crystal  symmetry  case  observed  method  remark  result
Ba6RhO2  P-1  -  -  r2SCAN+rVV10  -  volume 43.9 A^3/atom
cubic AcSCl  No. 216  -  -  r2SCANh  -  calculated maximum gap around the Fermi energy 4.748 eV; calculated gap between the highest occupied and lowest unoccupied levels 4.748 eV
Gd2S3-type Y2O3  Pnma  S on O's site, site 4c at 0.03 0.25 0.39  -  r2SCAN with HSE06 band edges  further charges may be stable  transition level (4+/2+) above Ev 1.12 eV; transition level (4+/2+) below Ec 3.16 eV; transition level (2+/0) above Ev 1.33 eV; transition level (2+/0) below Ec 2.94 eV
ScIr3B4  P63/m  -  -  r2SCAN meta-GGA  -  rms atomic displacement of scandium per Cartesian direction at 298 K 0.060 angstrom; rms atomic displacement of iridium per Cartesian direction at 298 K 0.052 angstrom; rms atomic displacement of boron per Cartesian direction at 298 K 0.073 angstrom
hexagonal Ca2La3Sn3  No. 193  -  -  r2SCAN meta-GGA  -  calculated energy gap including spin-orbit interaction 0.00 eV
trigonal KRhIO6  No. 149  -  -  r2SCAN meta-GGA  -  me* 6.40 m₀
monoclinic NiGeSe3  No. 12  -  -  r2SCAN+rVV10  -  ΔHf -0.29 eV per atom
hexagonal ZnWN2  No. 186  pressure: 5 GPa  -  MACE-MPA-0 (machine-learned potential)  -  volume 10.5 A^3/atom
hexagonal Sc2HfZn6  No. 191  -  -  r2SCAN meta-GGA  -  size of the Hf NMR quadrupolar coupling CQ 1992 MHz; highest ν_NQR(Hf) 427 MHz; electric field gradient (EFG) Vzz at zinc nuclei 6.61 ×10²¹ V/m²; quadrupole asymmetry parameter for zinc 0.32; size of the Zn NMR quadrupolar coupling CQ 19.5 MHz; highest ν_NQR(Zn) 5.74 MHz
cubic CdSnBi2  No. 225  -  -  r2SCAN+rVV10  -  Drude plasma frequency 7.74 eV; RMS Fermi velocity 11.5 ×10⁵ m/s; electrical resistivity times electron MFP 9.84 ×10⁻¹⁶ Ω m²
monoclinic Al(SO4)F  No. 15  for T = 300 K  -  r2SCAN meta-GGA  -  median mean free path Λ of thermal energy carriers 11 nm; median vg (heat carriers) 3.7 km/s; thermal-conductivity-weighted median phonon lifetime 3.5 ps
Y2SiMoO8  I-4  +1.2% biaxial strain in the (001) plane  -  SevenNet-0+D3(BJ) (machine-learned potential)  -  volume 11.9 A^3/atom
triclinic Cs4GeO4  No. 2  -  -  HSE06 hybrid DFT  -  calculated bandgap energy 3.72 eV
orthorhombic AuSnSb  No. 31  -  -  HSE12s  -  DOS near EF (about ±0.2 eV) 0.348 states/eV per atom
(001)-oriented orthorhombic Be2Ge5N8 surface  No. 62  -  -  r2SCAN meta-GGA  -  γ_surf 1.20 J/m2
hexagonal CsCdCl3  No. 194  -  CsCdCl3 (hexagonal perovskite, P63/mmc): optical gap 5.13 eV (nanostructure, diffuse reflectance UV-vis)  r2SCAN meta-GGA  -  calculated bandgap energy 4.40 eV
Fd-3m Ge (110) with a Pmmn CrSBr (001) overlayer  -  -  -  r2SCAN+rVV10  -  work of separation 0.254 J/m2; shortest nearest-neighbour distance across the interface 3.49 angstrom; interfacial dipole energy 0.948 eV
tetragonal NaUPd6  No. 123  -  -  r2SCAN meta-GGA  -  ΔHf -0.41 eV per atom
hexagonal BaAgP  No. 194  -  volume 25.76 Å³/atom (diffraction)  r2SCAN meta-GGA  -  volume 26.1 A^3/atom
orthorhombic Rb2TaNiS4  No. 70  -  -  r2SCAN+rVV10  -  electric field gradient (EFG) Vzz at rubidium nuclei 1.89 ×10²¹ V/m²; quadrupole asymmetry parameter for rubidium 0.78; size of the Rb NMR quadrupolar coupling CQ 6.09 MHz; highest ν_NQR(Rb) 3.34 MHz; electric field gradient (EFG) Vzz at nickel nuclei -18.1 ×10²¹ V/m²; quadrupole asymmetry parameter for nickel 0.16
rhombohedral Tl2AgAl3F12  No. 166  -  -  r2SCAN shifted to the HSE06 gap  -  n⊥c (λ = 589 nm) 1.58; index of refraction for c-polarized light (589 nm) 1.57
triclinic Ca2CoPtO6  No. 2  -  -  HSE06 hybrid DFT  -  largest absolute integrated magnetization in any Co atomic sphere 3.01 Bohr magnetons; largest absolute integrated magnetization in any Pt atomic sphere 0.35 Bohr magnetons; largest absolute integrated magnetization in any O atomic sphere 0.23 Bohr magnetons
orthorhombic Cs2UO2(P2O7)  No. 59  -  -  r2SCAN meta-GGA  -  electric field gradient (EFG) Vzz at uranium nuclei 97.4 ×10²¹ V/m²; quadrupole asymmetry parameter for uranium 0.11
tetragonal Ni2FeGe  No. 123  -  -  r2SCAN meta-GGA  -  volume 11.6 A^3/atom
monoclinic Sr2FeMoO6  No. 12  -  -  r2SCAN+U  -  ΔHf -2.55 eV per atom
monoclinic Ba2CaIn2As4  No. 12  -  -  r2SCAN+rVV10  -  energy above the hull (EAH) 8 meV per atom; energy of cohesion 3.75 eV per atom; density 5.43 g/cc
orthorhombic Mg3ZnSn2  No. 72  -  -  r2SCAN meta-GGA  -  11 component of the elastic stiffness tensor in Voigt notation 77.9 GPa; 12 component of the elastic stiffness tensor in Voigt notation 38.2 GPa; 13 component of the elastic stiffness tensor in Voigt notation 48.0 GPa; 22 component of the elastic stiffness tensor in Voigt notation 87.8 GPa; 23 component of the elastic stiffness tensor in Voigt notation 28.4 GPa; 33 component of the elastic stiffness tensor in Voigt notation 53.9 GPa
K2PuBr4Cl2  C2/m  -  -  r2SCAN+rVV10  -  effective electron mass at 2° to the c direction 8.4 m₀; electron effective mass along [010] 48 m₀
orthorhombic CrNi2Rh3  No. 65  -  -  r2SCAN+SOC  -  spin-only magnetisation 0.08 T
inverse trirutile Cr2WO6  No. 136  -  -  HSE06 hybrid DFT  -  calculated Eg^dir 3.08 eV
tetragonal Ga4GeSb2Te  No. 121  -  -  r2SCAN+rVV10 and r2SCAN  -  maximum e33 over all directions 0.33 C m⁻²; largest longitudinal piezoelectric charge coefficient 3.9 pC/N; maximum shear piezoelectric response d_shear 7.0 pC/N; hydrostatic d coefficient magnitude 0.0 pC/N; longitudinal g_max 26.3 mV m/N; maximum piezoelectric coupling k² for the thickness mode 0.7 %
PbMnNpO5  P-1  -  -  r2SCAN+U  -  volume 15.7 A^3/atom